At the DFT (PBEsol) level, trigonal BeCdSSe in P3m1 shows a lattice constant a of 3.797 Å, a lattice constant c of 6.579 Å, a density of 4.698 g/cm³, a mean distance to the nearest neighbour of 2.284 Å, a shortest distance from Se to its first shell of neighbours of 2.193 Å and a longest distance from Se to its first shell of neighbours of 2.193 Å. According to HSE06 hybrid DFT, cubic CrO6Sr2V in Fm-3m has a largest atomic moment of 2.35 μB, a magnetisation of 0.00 T and a lead of parallel spins over the best other order of -42 meV per magnetic atom. At the r²SCAN+rVV10 level, monoclinic Br2S2Sn3 in C2/m (remark: without LO-TO splitting) shows a highest zone-center phonon of 266 cm⁻¹. At the r²SCAN+U level, K2NiRhO6 in C2/c shows a calculated least direct gap of 1.07 eV. According to DFT (PBE), trigonal CuTe2Y in P3m1 has a density of 5.93 g/cm³, an energy above competing phases of 25 meV/atom and a cohesive energy of 4.03 eV/atom. According to r2SCAN meta-GGA, tetragonal Au2O8Sr5 in I4/mmm has a static dielectric constant of 13. Experimentally, C2CaMgO6 (R-3) has a shear modulus of 45 GPa (dolomite), a Young's modulus of 116.6 GPa (dolomite), a C11 of 205 GPa (ultrasonic), a C12 of 71 GPa (dolomite, 298 K) and a C13 of 57.4 GPa (ultrasonic). According to DFT (PBEsol), dolomite (C2CaMgO6) has a shear modulus (Hill average) of 45.89 GPa, a Young's modulus (Hill average) of 118.8 GPa, an elastic constant C11 of 205.9 GPa, an elastic constant C12 of 71.41 GPa and an elastic constant C13 of 61.75 GPa. According to r²SCAN+rVV10, tetragonal potassium monoferrite (KFeO2) in I-42d has a density of 3.45 g/cm³ and a cohesive energy of 4.71 eV/atom. At the HSE06 hybrid DFT level, cubic K4O4Ti in P-43m shows a volume of 19 Å³ per atom. At the r2SCAN meta-GGA level, orthorhombic Br3FeTl in Imma shows a calculated least direct gap of 0.89 eV. At the DFT (PBEsol) level, K2Se in Fm-3m (on the lattice of K2Te) shows a calculated band gap of 1.8 eV. According to r²SCAN+rVV10, trigonal AsRuTi in P31m has a volume of 15 Å³ per atom. According to DFT (PBEsol), tetragonal Al2GaN4Sc in P-42m ((001) plane strained biaxially by +3.6%, remaining dimensions unchanged) has a lowest optical phonon at the zone centre (negative if imaginary) of 201.6 cm⁻¹. At the r2SCAN meta-GGA level, trigonal CMoTi in P3m1 shows a formation energy of -0.6 eV per atom. At the r²SCAN+D4 level, orthorhombic GaITe in Pnnm shows a volume of 35 Å³ per atom. Measurements on unstrained Na (Im-3m) find a plasma energy of 5.91 eV (from optical plasma edge, core polarisation neglected). According to vdW-DF2, bcc elemental sodium (under biaxial strain of -1% in the (110) plane) has a density of states within about 0.2 eV of the Fermi level of 0.422 states/eV per atom, a mean Fermi velocity of 11.53 10⁵ m/s, a Drude plasma energy (mean over directions) of 6.289 eV, a resistivity times mean free path, ρλ (mean over directions) of 13.72 10⁻¹⁶ Ω m², an energy relative to the unstrained cell of 0.089 meV/atom and a mean in-plane stress, positive in tension of -0.117 GPa. At the PBE+D3(BJ) level, an isolated sheet of tetragonal tin(II) oxide (2-layer-thick film) shows a cleavage energy of 0.6 J/m². According to LDA (VWN), a (0001) film of Ru (about 11 Å thick) has a density of states within about 0.2 eV of the Fermi level of 1.187 states/eV per atom. At the DFT (PBEsol) level, orthorhombic Ta2Ti in Cmcm shows a bulk modulus of 173 GPa. Experimentally, MgAgSb (I-4c2) at ambient pressure has a volume of 22.27 Å³/atom (diffraction). According to DFT-LDA, MgAgSb in F-43m (at 1.5 GPa) has a volume of 21 Å³ per atom. According to PBEsol+DMFT at 600 K with a fixed double counting, paramagnetic, YMnFeSi2 in I-4m2 (double counting: fixed, kelvin: 600) has a paramagnet's gap by DMFT of 0.0 eV, a lasting local moment by DMFT of 2.5 μB and an instantaneous local moment by DMFT of 2.93 μB. According to DFT (PBEsol), LiNdTi2O6 in Pmc21 (remark: 4f moments left out) has a magnetic moment of 0.0 μB per atom. When unstrained YZn (β' (ordered beta-brass type), Pm-3m) is measured, the resistivity is 30 μΩ cm (single crystal, 298 K, approximate value). At the r2SCAN meta-GGA level, B2 YZn (+3% uniaxial deformation along [001], cell otherwise fixed) shows a lowest optical phonon at the zone centre (negative if imaginary) of 138.7 cm⁻¹, a resistivity from phonons at 300 K (in the basal plane) of 43.83 μΩ cm, a resistivity from phonons at 300 K (along c) of 34.80 μΩ cm, an electron-phonon coupling constant λ of 0.546 and an electrons' mean free path at 300 K of 3.172 nm. At the PET-OMAD-S (machine-learned potential) level, cubic nickel disilicide (NiSi2) in Fm-3m (shear strain of +1.5% between the [001] and [110] directions) shows a lowest optical phonon at the zone centre (negative if imaginary) of 307.0 cm⁻¹. According to r²SCAN+rVV10, orthorhombic Al2Se4Sr in Ama2 has a density of 4.08 g/cm³, an energy above competing phases of 12 meV/atom and a cohesive energy of 4.35 eV/atom. According to r²SCAN+rVV10, Ca2ThHfAs4 in P2/m has a density of 6.58 g/cm³, an energy above competing phases of 41 meV/atom, a cohesive energy of 5.15 eV/atom and a states at Fermi level of 0.02 per eV per atom. In the lab, NH3 (solid, P213) shows a density of 0.817 g/cm³ (194 K). According to r²SCAN+rVV10, hexagonal azane (NH3) in P6_3/mmc has a density of 0.72 g/cm³, an energy above competing phases of 101 meV/atom and a cohesive energy of 3.21 eV/atom. Measurements on unstrained AlBaGeH (P3m1) find a volume of 21.32 Å³/atom (300 K, diffraction). At the DFT (PBE) level, trigonal AlBaGeH in P3m1 (ε_[0001] = +1.6%, uniaxial) shows a volume of 22 Å³ per atom. According to GW (G0W0@r²SCAN), orthorhombic MgO4Rb4Zn in I222 has a calculated band gap of 4.7 eV. At the r²SCAN, of the electrons alone level, orthorhombic BeN2Th in Cmc2_1 shows a birefringence of 0.188 and a refractive index of 2.584. At the PBEsol with the coupling to phonons level, Ba2PtAuSb2 in P-6m2 shows a Sommerfeld coefficient γ of 7.71 mJ/(mol K²). At the r²SCAN+rVV10 level, HgAs2 in I4122 shows a density of 7.66 g/cm³, a cohesive energy of 2.25 eV/atom and a states at Fermi level of 0.11 per eV per atom.